Calculated properties

* Lu2Hf2O7 [Ama2]: hybrid DFT (HSE06) enthalpy of formation -3.62 eV per atom
* NaYS2 [R-3m], in the NaInS2 lattice: DFT-LDA lowest q = 0 optical phonon frequency ν_opt (minus sign if imaginary) 153.6 cm⁻¹
* wurtzite GaN [P63mc], at 5 GPa: DFT (PBE) calculated bandgap 1.90 eV; vs observed: GaN (hexagonal, P63mc) at ambient pressure: band gap = 3.4 eV
* BiMnO(AsO4) [P-1]: derived from a Pourbaix diagram (r2SCAN+U, with tabulated energies of ions and oxides) highest energy above the Pourbaix hull per Mn atom at pH 0 for potentials from 1.23 to 1.8 V 2.62 eV
* Hg2Sb3Cl [C2/c]: r2SCAN+rVV10 density ρ 7.25 g/cc, ΔE vs. competing phases 15 meV atom⁻¹, crystal binding energy relative to isolated atoms 2.10 eV per atom
* Ti2Ge3Se [Cmcm]: DFT (r2SCAN) enthalpy of formation -0.63 eV per atom
* SnSi2CGe2 [P1], N substituting for C (3-fold site), 1 in 6: DFT (PBEsol) density of states within about 0.4 eV of the Fermi energy 0.175 states/eV per atom
* Y2RuTe2 [I-42d]: r2SCAN+rVV10 shear modulus 36 GPa, Young's modulus 94 GPa
* Li2Ni3RuO8 [C2/m]: hybrid DFT (HSE06) E_g (HSE06) 1.36 eV
* rocksalt SrSe, shear strain of +4.5% between the [001] and [110] directions: GW (G₀W₀@PBEsol) calculated lowest direct band-gap energy E_dir 3.950 eV; vs observed: unstrained SrSe (NaCl type, Fm-3m): smallest direct gap = 4.47 eV (single crystal, 2 K, direct gap at X point)
* LiScSiAs [P4/nmm]: DFT (PBEsol) density ρ 3.90 g/cc, density of states at the Fermi level 0.42 per eV per atom
* PbMgF6 [R-3]: r2SCAN+U density ρ 5.21 g/cc, ΔE vs. competing phases -46 meV atom⁻¹
* YCl2F [P6_3/mmc]: rev-vdW-DF2 net magnetic moment μ 0.00 μ_B/atom
* BaTa2O6 [P4/mmm]: PET-OMAD, quasi-harmonic to first order (on a structure that the potential relaxed and DFT didn't) direction-averaged linear CTE at room temperature (MLIP) 5.5 ×10⁻⁶ K⁻¹, linear thermal expansivity α averaged over 300–1000 K with a machine-learned force field 6.5 ×10⁻⁶ K⁻¹, Grüneisen parameter γ at room temperature (MLIP) 1.37, linear thermal expansion coefficient along the a axis at room temperature from a machine-learning potential 2.0 ×10⁻⁶ K⁻¹, linear thermal expansivity parallel to b at room temperature (machine-learned force field) 2.0 ×10⁻⁶ K⁻¹, thermal expansion coefficient along the c axis at room temperature from a machine-learned potential 12.3 ×10⁻⁶ K⁻¹
* BiCl3 [P6_3]: r2SCAN+D4 V/N 26.7 Å³/atom; vs observed: BiCl3 (Pna21): volume = 27.58 Å³/atom (diffraction)
* BeIBr [P3m1]: rev-vdW-DF2 V/N 27.3 Å³/atom